DFT results

crystal & space group & case & method & remark & cell volume per atom [Å^3/atom] & lab value \\
\hline
Ta8Au & C2/m & - & PET-OMat-S (machine-learned potential) & - & 18 & - \\
PdAuIn & #107 & - & DFT-PBEsol & - & 17 & - \\
δ-NbNi3 & - & -3% uniaxial deformation along [100] & optB88-vdW & - & 12 & unstrained NbNi3 (Pmmn): volume 12.32 Å³/atom (diffraction) \\
Zn(Al0.75Ga0.25)2O4 & #227 & random alloy & DFT-r2SCAN & - & 10 & - \\
RbAu2F7 & #15 & - & DFT-r2SCAN & - & 17 & - \\
Mn3Cr3Sn2O16 & #8 & - & r2SCAN+U & - & 11 & - \\
Ba3ScInN4 & Pnna & - & DFT-r2SCAN & - & 20 & - \\
ordered Cd0.4Zn0.6Se0.1S0.3Te0.6 & #8 & - & Stillinger-Weber (force field) & - & 27 & - \\
NbPtCu4 & F-43m & +2.4% biaxial strain in the (001) plane & PET-MAD-S 1.6 (machine-learned potential) & - & 13 & - \\
IrFeBi2O8 & #65 & - & DFT-PBEsol & doubtful & 13 & - \\
indium niobate & #18 & - & DFT-HSE06 & - & 12 & InNbO4 (P2/c): volume 11.96 Å³/atom (diffraction) \\
RbAs4F13 & #82 & - & DFT-r2SCAN & - & 16 & - \\
CaC2-type lanthanum dicarbide & - & - & r2SCAN+rVV10 & - & 17 & volume 16.95 Å³/atom (diffraction) \\
MgPu2Cl6 & #12 & - & r2SCAN+rVV10 & - & 26 & - \\
Fe3Pt7 & C2/m & - & DFT-r2SCAN & - & 15 & - \\
K4Cu4SeS3 & Imm2 & +2.4% biaxial strain in the (010) plane & DFT-HSE06 & - & 23 & - \\
Ti4TaC5 & #87 & external pressure of 10 GPa & DFT-PBEsol & - & 10 & - \\
Ba3La & #225 & - & MS2 & - & 54 & - \\
La8Bi3Sb3 & #5 & - & r2SCAN+rVV10 & - & 33 & - \\
Mo2Fe3Co & #194 & - & MACE-MPA-0 (machine-learned potential) & - & 12 & - \\
gallium arsenide & #136 & +3.6% isotropic strain within the (001) plane & DFT-PBEsol & - & 26 & unstrained GaAs (F-43m): volume 22.59 Å³/atom (diffraction) \\
NaLuO2 & #166 & - & DFT-r2SCAN & - & 13 & - \\
Mg2Rh & #12 & - & OFR2 & - & 17 & - \\
Y2RhIrSi4 & #38 & - & DFT-r2SCAN & - & 18 & - \\
dihafnium silicide & #140 & - & DFT (LDA) & - & 18 & - \\
TaNi5Pb2 & #139 & - & DFT-r2SCAN & - & 17 & - \\
YSc3In4 & #139 & - & DFT-PBEsol & - & 23 & - \\
Ba4Nb0.5Ta1.5O9 & P63/m & random alloy & DFT-r2SCAN & - & 18 & - \\
RbAu3Te2 & P-3m1 & - & mBEEF & doubtful: it relaxed to a cell whose proportions differ from the given one's by over 8% & 37 & - \\
MgCd2Sc6In3 & #12 & - & DFT-PBEsol & - & 22 & - \\
HfCoRhIn & #216 & - & DFT-r2SCAN & - & 16 & - \\
TiNiZnIn & #216 & - & optB88-vdW & - & 15 & - \\